Computed values

Formula, Symmetry, System, Theory, Remark, Result, lab value
tetragonal TiPt2Zn, "I4/mmm, tetragonal", -, DFT-r2SCAN, -, magnetic moment per atom 0.00 μB per atom, -
orthorhombic Ca3Cu2Ga3, "Cmcm, orthorhombic", -, DFT-r2SCAN, -, optical absorption per unit volume of a small spherical particle in water between 400 and 700 nm 25 μm²/μm³; optical absorption per unit volume of a small spherical particle in water between 700 and 1350 nm 6.0 μm²/μm³, -
monoclinic Ba2SiO2S2, "P21/m, monoclinic", "As substitutional on S (5-fold site), 1 in 8", PET-OMat-S (machine-learned potential), -, substitution energy E_sub 2.85 eV, -
orthorhombic MgSeO4 (magnesium selenate), "Pnma, orthorhombic", "Zn substitutional on Mg, 1 in 8", DFT-r2SCAN, -, substitution energy E_sub 3.18 eV, -
orthorhombic Ir2NbSi, "Cmcm, orthorhombic", -, DFT-r2SCAN, -, D(EF) with spin-orbit interaction 0.45 per eV per atom; atomization energy per atom with SOC 6.68 eV/atom, -
tetragonal Zr5ZnSb2, "I4/mcm, tetragonal", -, DFT-r2SCAN, -, mean formation energy of a set of vacancies 1.93 eV, -
monoclinic C17H13NO4, "P21, monoclinic", -, r²SCAN+rVV10, -, effective mass of electrons 7.70 m0, -
La2Pd4Zn5, Fmmm, -, DFT-r2SCAN, "metallic, and in good metals electrons carry most of the heat", B/G 3.01; compressional wave velocity 4.18 km/s; transverse elastic wave velocity vt 2.01 km/s; average sound velocity 2.26 km/s; ΘD 252 K; minimum phonon thermal conductivity 0.64 W m-1 K-1, -
hexagonal HfZr3, "P63/mmc, hexagonal", -, DFT-r2SCAN, -, atomic volume 23.2 Å³ per atom, -
trigonal SrPtIrO6, "P312, trigonal", -, GW (G₀W₀@r²SCAN), -, VBM quasiparticle weight Z 0.69; quasiparticle renormalization factor Z at the CBM 0.67, -
Mn2VO5, Pnma, -, DFT-r2SCAN, -, bulk modulus B0 121 GPa, -
monoclinic Pd2Cu2AgAu2, "C2/m, monoclinic", -, DFT-r2SCAN, -, unscreened plasma frequency 5.87 eV; RMS Fermi velocity 8.25 ×10⁵ m/s; figure of merit ρ0λ 12.6 ×10⁻¹⁶ Ω m²; smallest principal plasma frequency 5.35 eV; max. plasma freq. 6.78 eV; electrical resistivity times electron mean free path (ρ·λ) for transport along the best axis 10.1 ×10⁻¹⁶ Ω m², -
Mg3MnNi8, R3m, -, DFT-r2SCAN, -, atomic volume 12.6 Å³ per atom, -
tetragonal Be2GeSiAs4, "I-4, tetragonal", "As vacancy defect, in the growth that favours it most", r²SCAN with HSE06 band edges, -, defect formation energy E^f for a mid-gap Fermi level 2.58 eV, -
tetragonal V5Mo4Fe, "P4/mmm, tetragonal", -, DFT-r2SCAN, -, (ρλ)_max (worst transport axis) 27.2 ×10⁻¹⁶ Ω m², -
monoclinic YGaSe2, "Pm, monoclinic", -, DFT-r2SCAN, -, hole effective mass (harmonic mean over directions) 0.153 m0, -
Y4Zr3O12, P-1, "(01-1) surface, ending in 2 O over O, from the bulk band edges", DFT-HSE06, -, surface ionization potential (IP) 7.47 eV, -
hexagonal ZrTiRh6, "P63/mmc, hexagonal", -, DFT-r2SCAN, -, bulk modulus B0 238 GPa, -
BaSrHf2O6, I-42m, -, DFT-r2SCAN, -, "electron effective mass mn* (density of states) 1.4 m0; CB effective density of states at 300 K 4.4e+19 cm^-3; energy separation to the next conduction band 0.00 eV; effective hole mass 2.4 m0; m*_DOS,h 9.2 m0; effective valence band density of states (300 K) 7e+20 cm^-3", -
rhombohedral PdAl4Si, "R-3m, rhombohedral", -, DFT-r2SCAN, -, atomic volume 17.5 Å³ per atom, -
Rb2TeO3, P321, on the lattice of Cs2TeO3, DFT-PBEsol, -, lowest zone-center optical phonon frequency (negative if imaginary) 16.19 cm^-1; average ε∞ 2.657; long-wavelength index of refraction (isotropic average) 1.630; birefringence n∥ − n⊥ relative to the optic axis -0.041, -
Tl2IBr, P4/mmm, -, r²SCAN+rVV10, -, me* in the ab plane 0.36 m0; electron mass parallel to the c-axis 0.32 m0, -
"melt-quenched amorphous tantalum yttrium silicon oxide (Y/(Ta+Y+Si) = 0.37, Si/(Ta+Y+Si) = 0.11)", -, -, r²SCAN+rVV10, a learned potential made the glass, Cahill-Pohl minimum thermal conductivity at 300 K 0.86 W m-1 K-1; high-temperature minimum thermal conductivity (Cahill model) 0.95 W m-1 K-1; P-wave velocity VP 4.70 km/s; transverse sound speed cT 2.47 km/s, -
monoclinic ZnInF5, "C2/c, monoclinic", -, r²SCAN shifted to the HSE06 gap, -, n(589 nm) at 3° from c 1.47; refractive index at 589 nm nearly normal to the bc plane 1.48; refractive index nb at 589 nm 1.49, -
cubic Ni2SiO4 (nickel(II) orthosilicate), "Fd-3m, cubic", -0.8% biaxial strain in the (110) plane, DFT-PBEsol, without LO-TO splitting, maximum zone-center phonon frequency (no LO-TO splitting) 806 cm^-1, unstrained Ni2SiO4 (Fd-3m): highest zone-centre phonon = 848 cm⁻¹ (Raman)
YAlGe, Cmcm, -, DFT-r2SCAN, -, reflectivity at 450 nm 53 %; reflectivity at 550 nm 51 %; reflectivity at 633 nm 54 %; reflectivity at 650 nm 54 %, -
1T-NbTe2, P-3m1, -, HISS, -, computed bandgap energy 0.00 eV, "NbTe2 (phase not stated): band gap = 0 eV (metallic, no gap)"
orthorhombic BaSn2O3, "Pnn2, orthorhombic", -, DFT-r2SCAN, -, computed bandgap energy 0.90 eV, -
Ni7UO2(BO4)2(BO3)2, Pnnm, -, r²SCAN+U, -, Ni 3d orbital occupancy per atom 8.2; occupied Ni 3d band center relative to the valence band maximum -2.74 eV; U 6d orbital occupancy per atom 1.6; occupied U 6d band center relative to the valence band maximum -4.97 eV; U 5f orbital occupancy per atom 2.4; occupied U 5f band center relative to the valence band maximum -3.07 eV, -
ZnGa2Se4(100) (I-4)/ZnO(11-20) (P63mc), -, -, r²SCAN+rVV10, -, work of separation per unit area 0.372 J/m2; shortest nearest-neighbour distance across the interface 2.60 angstrom; potential step due to the interface dipole -0.921 eV, -
tetragonal Ba2RuRhSi2, "P-4m2, tetragonal", -, DFT-r2SCAN, doubtful: it relaxed to a cell whose proportions differ from the given one's by over 8%, elastic modulus C33 18.28 GPa; elastic modulus C44 5.13 GPa; VRH Poisson's ratio 0.233; vL (polycrystal) 3.206 km/s; polycrystalline transverse sound velocity 1.891 km/s; Debye temperature from elastic constants 203.2 K, -
triclinic C20H10N4O2, "P-1, triclinic", -, r²SCAN+rVV10, -, N 2p orbital occupancy per atom 3.4; occupied N 2p band center relative to the valence band maximum -4.65 eV, -